Simulation summary

niobium germanide Nb₃Ge₅ (space group #121)
functional: PET-MAD, harmonic, at constant volume, on a structure that the potential relaxed and DFT didn't
MLIP harmonic CV(298 K): 185.6 J/(mol K)

Co-Ag-Cu compound CoAgCu₆ (space group #25)
functional: PBEsol+DMFT
Sommerfeld coefficient: 29.552 mJ/(mol K²)

non-crystalline Al₀.₅₂P₀.₂₇B₀.₂₁Ox
functional: r2SCAN+rVV10
remark: a learned potential made the glass
phonon entropy at 300 K: 1.66 k_B per atom
zero-point energy: 105 meV atom⁻¹

TiRu2Ni (space group P4/mmm)
functional: PBEsol+DMFT
Sommerfeld coefficient: 11.996 mJ/(mol K²)

ZnAlON (space group #160)
functional: r2SCAN, harmonic
upper-to-lower edge frequency ratio of the lowest phonon band gap (r2SCAN, 1 if no gap): 1.06
DFT-r2SCAN zero point energy: 79.9 meV atom⁻¹
lattice vibrational entropy (r2SCAN, T = 298 K): 62.4 J/(mol K)

Zr-Ti-Ru compound ZrTiRu (space group #74)
functional: r²SCAN
hull distance: 67 meV atom⁻¹
cohesive energy of the solid: 6.05 eV atom⁻¹
DOS at the Fermi level: 1.01 per eV per atom
bare electronic specific heat coefficient γ: 7.11 mJ/(mol K²)
crystal density: 7.62 g/cc

Heusler Ni₂ZrIn (space group #225)
functional: ab initio molecular dynamics (r2SCAN, at a learned potential's melting point)
melting enthalpy ΔHm from first-principles molecular dynamics: 98.8 kJ/mol
volume change on melting: 8.1 %
mean atomic volume of the crystal at the computed melting point from first-principles molecular dynamics: 16.32 Å³ per atom
DFT-MD liquid density ρL at the computed Tm: 7.61 g/cc
AIMD density of states at the Fermi level of the liquid at the calculated melting point: 0.72 per eV and atom

CaTi2O4 (space group Cmcm)
functional: r2SCAN+U
phonon contribution to the entropy (T = 50 K): 2.8 J/(mol K)
phonon contribution to the entropy (T = 100 K): 18.9 J/(mol K)
phonon contribution to the entropy (T = 200 K): 69.3 J/(mol K)
phonon contribution to the entropy (T = 298 K): 117.6 J/(mol K)
phonon contribution to the entropy (T = 600 K): 223.3 J/(mol K)
phonon contribution to the entropy (T = 1000 K): 308.7 J/(mol K)

Ta-Fe-Co-Cu compound Ta₂FeCoCu₄ (space group #65)
functional: PBEsol+DMFT
Sommerfeld coefficient: 9.880 mJ/(mol K²)

CaCuO2 (space group P4/mmm)
functional: r²SCAN
mass density at 300 K: 4.76 g/cc
static bulk modulus: 127 GPa
K(T = 0 K): 123 GPa
K(T = 300 K): 119 GPa
Cp(300 K): 85.6 J/(mol K)
specific heat (300 K): 0.630 J/g·K
measured: bulk modulus = 96 GPa

Ta-Mn-Co compound TaMnCo (space group #74)
functional: r²SCAN
hull distance: 96 meV atom⁻¹
cohesive energy of the solid: 5.44 eV atom⁻¹
DOS at the Fermi level: 0.68 per eV per atom
bare electronic specific heat coefficient γ: 4.80 mJ/(mol K²)
crystal density: 12.16 g/cc
formation energy with SOC: -0.143 eV atom⁻¹

Mn-Ni-Zn compound MnNiZn₂ (space group #139)
functional: r²SCAN
hull distance: 11 meV atom⁻¹
cohesive energy of the solid: 2.90 eV atom⁻¹
DOS at the Fermi level: 0.45 per eV per atom
bare electronic specific heat coefficient γ: 4.24 mJ/(mol K²)
crystal density: 7.96 g/cc

rubidium europium fluoride RbEu₂F₈ (space group #12)
functional: r²SCAN
heat capacity at constant volume (50 K): 62 J/(mol K)
heat capacity at constant volume (100 K): 140 J/(mol K)
heat capacity at constant volume (200 K): 219 J/(mol K)
heat capacity at constant volume (298 K): 246 J/(mol K)
heat capacity at constant volume (600 K): 267 J/(mol K)
heat capacity at constant volume (1000 K): 272 J/(mol K)

Y9Mg3C2 (space group P-3m1)
functional: r²SCAN
hull distance: 2 meV atom⁻¹
cohesive energy of the solid: 4.33 eV atom⁻¹
DOS at the Fermi level: 0.92 per eV per atom
bare electronic specific heat coefficient γ: 30.2 mJ/(mol K²)
crystal density: 3.96 g/cc

Ni-Ga-Al compound Ni₂GaAl (space group #225)
functional: PBEsol+DMFT
Sommerfeld coefficient: 4.144 mJ/(mol K²)

barium manganese nitride Ba₃MnN₄ (space group #61)
functional: r²SCAN
hull distance: 0.0 meV atom⁻¹
cohesive energy of the solid: 4.41 eV atom⁻¹
DOS at the Fermi level: 0.47 per eV per atom
bare electronic specific heat coefficient γ: 8.88 mJ/(mol K²)
crystal density: 5.53 g/cc

Co-Bi compound Co₃Bi (space group #139)
functional: PBEsol+DMFT
Sommerfeld coefficient: 79.48 mJ/(mol K²)

calcium nickel silicide CaNi₄Si₆ (space group #121), (0 0 1) surface plane, 12.6 Å film
functional: PBEsol+DMFT
Sommerfeld coefficient: 11.07 mJ/(mol K²)

Ca-Au-Zn compound Ca₂Au₃Zn₆ (space group #189)
functional: r²SCAN
hull distance: 44 meV atom⁻¹
cohesive energy of the solid: 2.54 eV atom⁻¹
DOS at the Fermi level: 0.35 per eV per atom
bare electronic specific heat coefficient γ: 9.0 mJ/(mol K²)
crystal density: 8.34 g/cc
formation energy with SOC: -0.440 eV atom⁻¹

thorium aluminum hydride Th₈Al₄H₁₁ (space group #111)
functional: r²SCAN
hull distance: 43 meV atom⁻¹
cohesive energy of the solid: 4.30 eV atom⁻¹
DOS at the Fermi level: 0.27 per eV per atom
bare electronic specific heat coefficient γ: 14.3 mJ/(mol K²)
crystal density: 8.73 g/cc
formation energy with SOC: -0.501 eV atom⁻¹

Zr-Al-Ga compound ZrAl₂Ga (space group #139)
functional: PET-OMAD-S (machine-learned potential)
S(298.15 K): 115.56 J/(mol K)

Hf-Ta-In compound Hf₆TaIn₅ (space group #65)
functional: r²SCAN
hull distance: 28 meV atom⁻¹
cohesive energy of the solid: 5.04 eV atom⁻¹
DOS at the Fermi level: 0.58 per eV per atom
bare electronic specific heat coefficient γ: 16.6 mJ/(mol K²)
crystal density: 11.94 g/cc
formation energy with SOC: -0.202 eV atom⁻¹

SrCu4SbP2 (space group P4/mmm)
functional: r²SCAN
hull distance: 33 meV atom⁻¹
cohesive energy of the solid: 3.72 eV atom⁻¹
DOS at the Fermi level: 0.31 per eV per atom
bare electronic specific heat coefficient γ: 5.76 mJ/(mol K²)
crystal density: 6.13 g/cc
formation energy with SOC: -0.387 eV atom⁻¹

NiSbAs (space group #31)
functional: r²SCAN
hull distance: 11 meV atom⁻¹
cohesive energy of the solid: 3.58 eV atom⁻¹
DOS at the Fermi level: 0.43 per eV per atom
bare electronic specific heat coefficient γ: 3.06 mJ/(mol K²)
crystal density: 7.60 g/cc
formation energy with SOC: -0.223 eV atom⁻¹

CoRu3 (space group P-6m2)
functional: r²SCAN
phonon contribution to the entropy (T = 50 K): 4.8 J/(mol K)
phonon contribution to the entropy (T = 100 K): 28.8 J/(mol K)
phonon contribution to the entropy (T = 200 K): 78.4 J/(mol K)
phonon contribution to the entropy (T = 298 K): 114.0 J/(mol K)
phonon contribution to the entropy (T = 600 K): 180.8 J/(mol K)
phonon contribution to the entropy (T = 1000 K): 231.2 J/(mol K)

Ag₂HgGeSeS₃ (space group #8)
functional: a learned potential, harmonic, at constant volume, without any electrons' part, on a structure that the potential relaxed and DFT didn't
MLIP harmonic CV(298 K): 184.8 J/(mol K)

strontium rhodium tin antimonide SrRh₂SnSb (space group #129)
functional: r²SCAN
hull distance: 39 meV atom⁻¹
cohesive energy of the solid: 4.41 eV atom⁻¹
DOS at the Fermi level: 0.53 per eV per atom
bare electronic specific heat coefficient γ: 6.20 mJ/(mol K²)
crystal density: 7.97 g/cc
formation energy with SOC: -0.706 eV atom⁻¹

non-crystalline gallium tin indium oxide (Ga₀.₄Sn₀.₃₃In₀.₂₇O₁.₆₆₅)
functional: r2SCAN+rVV10
remark: a learned potential made the glass
phonon entropy at 300 K: 2.42 k_B per atom
zero-point energy: 67.5 meV atom⁻¹

hcp Tc (space group P63/mmc)
functional: r²SCAN
hull distance: 0.0 meV atom⁻¹
cohesive energy of the solid: 6.26 eV atom⁻¹
DOS at the Fermi level: 0.90 per eV per atom
bare electronic specific heat coefficient γ: 2.12 mJ/(mol K²)
crystal density: 11.45 g/cc
measured: cohesive energy = 6.85 eV per atom (0 K), Sommerfeld coefficient = 4.84 mJ/(mol K²), density = 11.5 g/cm³ (at STP)

Y-Zr-In compound YZr₅In₆ (space group #71)
functional: r²SCAN
hull distance: 32 meV atom⁻¹
cohesive energy of the solid: 4.35 eV atom⁻¹
DOS at the Fermi level: 0.61 per eV per atom
bare electronic specific heat coefficient γ: 17.2 mJ/(mol K²)
crystal density: 7.56 g/cc

Nb-Ru compound NbRu₈ (space group #139)
functional: PBEsol+DMFT
Sommerfeld coefficient: 29.061 mJ/(mol K²)

strontium yttrium manganese sulfide Sr₂YMnS₅ (space group #36)
functional: r²SCAN
phonon contribution to the entropy (T = 50 K): 34.2 J/(mol K)
phonon contribution to the entropy (T = 100 K): 104.4 J/(mol K)
phonon contribution to the entropy (T = 200 K): 220.5 J/(mol K)
phonon contribution to the entropy (T = 298 K): 301.5 J/(mol K)
phonon contribution to the entropy (T = 600 K): 452.7 J/(mol K)
phonon contribution to the entropy (T = 1000 K): 566.1 J/(mol K)